DFT results

## Sr2InSn3 (Cm)
r2SCAN meta-GGA results
unscreened free-carrier plasma energy ħω_p: 3.36 eV
smallest principal Drude plasma energy ħω_p: 3.14 eV
lowest plasmon frequency: 11.94 eV
localized surface plasmon resonance quality factor −ε$_1$/ε$_2$ at 633 nm: 0.03
absorptance averaged over the solar spectrum in the opaque limit: 42 %
fraction of daylight transmitted by a 10-nm-thick film: 21 %

## cubic Ag$_7$Al intermetallic (Fm$\bar{3}$m), gallium atom occupying an aluminum lattice site ($\mathrm{Ga_{Al}}$), on 1 of 4 sublattice sites
r2SCAN meta-GGA results
lattice parameter a: 8.166 Å
average bond length at the dopant site (12 nearest neighbors): 2.900 Å
lattice volume change on a per-atom basis: 0.107 %

## hexagonal Ag1 Dy3 Ge1 S7 (P6$_3$), magnesium atom occupying a dysprosium lattice site ($\mathrm{Mg_{Dy}}$)
r2SCAN with HSE06 band edges results
remark: further charges may be stable; 4f levels left out
(0/1-) acceptor level above the valence band: 0.50 eV
(0/1-) acceptor level below the conduction band: 2.43 eV

## orthorhombic Cl1 H2 La1 O2 (Pnma)
HSE06 hybrid DFT results
calculated E$_g$ (direct): 6.33 eV
bandgap calculated with spin–orbit coupling (SOC): 6.30 eV

## Ti$_2$Ga$_3$ on InGaAs$_2$(001)
r2SCAN meta-GGA results
interface energy: 0.47 J/m^2

## tetragonal RhPt$_5$Cu$_4$ intermetallic (P4/mmm)
GGA-PBEsol results
softest optical mode frequency at q = 0 (negative if unstable): 42.13 cm⁻¹

## trigonal ScInSnCl$_6$ (scandium indium tin chloride) (P312)
r2SCAN+rVV10 results
volume: 30.1 Å³ per atom

## fluorite-type CaF$_2$, diffusion of interstitial boron, -1 charge state, unpaired electrons: 2
HSE06 hybrid DFT results
remark: this method missed its lab check
E$_m$ (3D): 1.14 eV

## tetragonal SrLaY$_2$Ru intermetallic (P4/mmm)
r2SCAN meta-GGA results
elastic modulus c$_{11}$: 76.5 GPa
elastic modulus c$_{12}$: 33.1 GPa
elastic modulus c$_{13}$: 25.3 GPa
elastic modulus c$_{33}$: 65.2 GPa
elastic modulus c$_{44}$: 20.2 GPa
elastic modulus c$_{66}$: 17.6 GPa

## tetragonal La$_4$Ni$_3$RuSi$_4$ (lanthanum nickel ruthenium silicide) (P$\bar{4}$m2)
r2SCAN meta-GGA results
electric field gradient V$_{zz}$ at Ru: -7.56 ×10²¹ V/m²
electric field gradient asymmetry η at the ruthenium nucleus: 0.00
modulus of the ruthenium nuclear quadrupole coupling e²Qq/h: 84.1 MHz
highest nuclear quadrupole resonance frequency of ruthenium: 25.2 MHz

## HfIr$_3$ on c-BN(001)
r2SCAN with HSE06 band edges results
remark: this method failed its lab check
n-type Schottky barrier height: 3.49 eV
p-type Schottky barrier height: 2.30 eV

## RbReO4 (I41/a)
r2SCAN meta-GGA results
electron density-of-states effective mass: 3.1 m_0
effective conduction band density of states (300 K): 1.4e+20 cm^-3
gap to the next-higher conduction band: 0.05 eV
hole mass: 10 m_0
density-of-states mass m$_d$* for holes: 18 m_0
effective valence band density of states (300 K): 1.9e+21 cm^-3

## monoclinic Ba3 Ge3 Pb2 Sb1 Sr3 (C2)
optB86b-vdW results
DOS within ~0.4 eV of E$_F$: 0.553 states/eV per atom

## TaRu3 (Pm-3m), on the lattice of VRu3
HSE06 hybrid DFT results
calculated band-gap energy: 0.00 eV

## orthorhombic HoPdGa intermetallic (Pnma)
r2SCAN meta-GGA results
shear modulus: 27.3 GPa
Young's modulus: 75.4 GPa
Poisson's ratio (μ): 0.38
calculated density: 9.84 g/cc
bulk modulus: 106 GPa
A^U: 1.4

## tetragonal Ca$_2$Pt$_4$AgSn$_3$ intermetallic (P$\bar{4}$m2)
r2SCAN meta-GGA results
E$_f$: -0.71 eV per atom

## cubic CsPdF$_3$ (cesium palladium fluoride) (Pm$\bar{3}$m)
r2SCAN meta-GGA results
volume: 16.7 Å³ per atom

## Sr2Ga2S5 (Pbca), (001) surface, ending in half a plane of Sr over half a plane of Sr and S, from the bulk band edges
r2SCAN meta-GGA results
E$_{vac}$ − E$_{CBM}$: 1.83 eV

## P42/m La2Pd2O5(100) on Pnnm OsSb2(010)
r2SCAN+rVV10 results
work of separation per unit area: 0.82 J/m^2
smallest cross-interface atomic separation: 1.99 Å
interface dipole: -1.54 eV

## hexagonal Br4 H2 Ho1 Pr1 (P$\bar{6}$m2)
HSE06 hybrid DFT results
remark: 4f levels left out
calculated band-gap energy: 4.35 eV

## monoclinic RbHgF$_4$ (rubidium mercury fluoride) (C2/c)
r2SCAN meta-GGA results
electron density-of-states effective mass: 23 m_0
effective conduction band density of states (300 K): 2.9e+21 cm^-3
separation between the lowest conduction band and the next one of the same spin: 0.00 eV
hole mass: 16 m_0
density-of-states mass m$_d$* for holes: 10 m_0
effective valence band density of states (300 K): 8.1e+20 cm^-3

## orthorhombic Mg$_2$Pd$_2$Al intermetallic (Immm)
r2SCAN meta-GGA results
unscreened free-carrier plasma energy ħω_p: 6.70 eV
smallest principal Drude plasma energy ħω_p: 4.82 eV
lowest plasmon frequency: 9.94 eV
localized surface plasmon resonance quality factor −ε$_1$/ε$_2$ at 633 nm: 1.1
absorptance averaged over the solar spectrum in the opaque limit: 30 %

## non-crystalline Sn$_{0.56}$Zn$_{0.44}$O$_{1.56}$
r2SCAN+rVV10 results
remark: a learned potential made the glass
mass density (ρ): 6.342 g/cc
Young's modulus: 124.456 GPa
⟨CN_cation⟩: 5.255
average bond length: 2.047 Å
E$_{form}$: -1.699 eV per atom

## orthorhombic Ho1 I1 S1 (Pmmn), evaluated at temperature T = 300 K
r2SCAN+rVV10 results
median phonon group velocity (heat-carrying modes, minimum-κ direction): 0.80 km/s
median phonon lifetime (heat-carrying modes, minimum-κ direction): 14 ps

## BaCu3GaS4 (P3221)
HSE06 hybrid DFT results
calculated E$_g$ (direct): 2.36 eV
bandgap calculated with spin–orbit coupling (SOC): 2.35 eV
expt.: band gap = 2.2 eV (UV-vis diffuse reflectance)

## L12 Pt$_3$Ag (Pm$\bar{3}$m), +1.5% strain applied along the [111] axis
M11-L results
remark: doubtful: the k-mesh, or the interpolation on it, may be too coarse
DOS within ~0.2 eV of E$_F$: 0.805 states/eV per atom

## triclinic C$_{26}$H$_{20}$N$_4$O$_{18}$Tb$_2$ (P$\bar{1}$)
r2SCAN+rVV10 results
remark: 4f levels left out
E$_{hull}$: 280 meV/atom
calculated density: 2.38 g/cc

## Fm$\bar{3}$m Al(111)/P3$_2$21 SiO$_2$(01$\bar{1}$1) interface
r2SCAN+rVV10 results
smallest cross-interface atomic separation: 1.74 Å
interface dipole: -1.12 eV

## triclinic C$_{11}$H$_{12}$O$_5$ (P$\bar{1}$)
r2SCAN+rVV10 shifted to the HSE06 gap results
589 nm refractive index along an indicatrix axis inclined at 28° to b: 1.59
refractive index at 589 nm at 38° to the c axis: 1.63
index of refraction at 51° to the a-axis for a wavelength of 589 nm: 1.68

## tetragonal Rh$_2$IrPt intermetallic (P4/mmm)
r2SCAN meta-GGA results
ε″ (interband, 0.5 eV): 264
ε″ (interband, 0.75 eV): 133
ε″ (interband, 1 eV): 72
ε″ (interband, 1.25 eV): 49
ε″ (interband, 1.5 eV): 42
ε″ (interband, 2 eV): 30

## tetragonal Cr$_3$MnAl$_2$ intermetallic (P4mm), (001)-oriented surface
r2SCAN meta-GGA results
remark: on the Cr side of (001), next to Cr and Mn
DFT-r2SCAN reaction barrier for N$_2$ dissociation from the adsorbed molecular precursor: 0.36 eV
adsorption energy ΔE$_{ads}$ of N$_2$ dissociated into neighboring fragments, calculated with r2SCAN: -3.74 eV
r2SCAN transition-state energy for N$_2$ dissociation: -0.306 eV

## triclinic C$_{16}$H$_{18}$CdN$_{12}$O$_2$S$_2$ (P$\bar{1}$)
r2SCAN+rVV10 results
m*$_h$ (7° off [1$\bar{1}$$\bar{1}$]): 15 m_0
m*$_h$ (21° off [111]): 30 m_0